## cesium thallium antimonide Cs2Tl2Sb (C2/c)
DFT-HSE06 results
calculated band-gap energy: 0.12 eV

## Rb3HS (P-1)
DFT-HSE06 results
calculated band-gap energy: 3.71 eV

## tantalum antimonide Ta3Sb4 (I4/mmm)
DFT-HSE06 results
calculated band-gap energy: 0.00 eV

## SrHI3O9 (P21/c), using the r²SCAN-relaxed structure
DFT-HSE06 results
calculated band-gap energy: 4.56 eV

## LiAlSe2 (lithium aluminum selenide) (Pna21), (010) surface, 8.3 Å thick film
DFT-HSE06 results
calculated band-gap energy: 3.94 eV
measured: bulk LiAlSe2 (Pna21): band gap = 3.6 eV (powder, optical band gap)

## barium samarium iridium oxide Ba3SmIr2O9 (P63/mmc)
DFT-r2SCAN results
remark: 4f levels left out
calculated band-gap energy: 0.00 eV

## MgCdSn2P4 (I-4)
HSEsol results
calculated band-gap energy: 1.72 eV

## GeSi3 (P-4m2), +4.5% shear strain between [100] and [001]
MN15 results
calculated band-gap energy: 1.77 eV

## CdAl2GeAs4 (I-4)
DFT-HSE06 results
calculated band-gap energy: 1.12 eV

## CaPAs (P21/m)
HSEsol results
calculated band-gap energy: 0.00 eV

## CaPbCdCl6 (P-31c)
DFT-HSE06 results
calculated band-gap energy: 4.71 eV

## Co3CuNi4 intermetallic (P2/m)
DFT-HSE06 results
calculated band-gap energy: 0.00 eV

## Au3Ni4 (C2/m), no spin
AM05 results
calculated band-gap energy: 0.00 eV

## rocksalt scandium arsenide
DFT-r2SCAN results
calculated band-gap energy: 0.00 eV
measured: band gap = 0 eV (metallic, no gap)

## LaPd4Zn2Al intermetallic (R-3m)
DFT-r2SCAN results
calculated band-gap energy: 0.00 eV

## silver zinc aluminum telluride Ag2ZnAlTe4 (Aem2)
DFT-HSE06 results
calculated band-gap energy: 0.00 eV

## BaAgScS3 (Cmcm)
DFT-r2SCAN results
calculated band-gap energy: 1.55 eV

## Na5TaO5 (C2/c)
DFT-HSE06 results
calculated band-gap energy: 4.12 eV

## Ba4Tb2Cd3S10 (Cmc21)
r²SCAN+rVV10 results
remark: 4f levels left out
calculated band-gap energy: 2.13 eV

## TaPt6Pb intermetallic (Amm2), under biaxial strain of -0.5% in the (100) plane
DFT-HSE06 results
calculated band-gap energy: 0.00 eV

## RbThBS4 (P21/m)
DFT-r2SCAN results
calculated band-gap energy: 2.73 eV

## Ge (Cmcm)
DFT-HSE06 results
calculated band-gap energy: 0.00 eV

## calcium americium vanadium oxide CaAmV2O8 (I-4m2)
DFT-HSE06 results
calculated band-gap energy: 2.18 eV

## InPO4 (indium phosphate) (Cmcm), at the lattice parameters of BiPO4
DFT-r2SCAN results
calculated band-gap energy: 1.41 eV
measured: unstrained InPO4 (Cmcm): band gap = 3.8 eV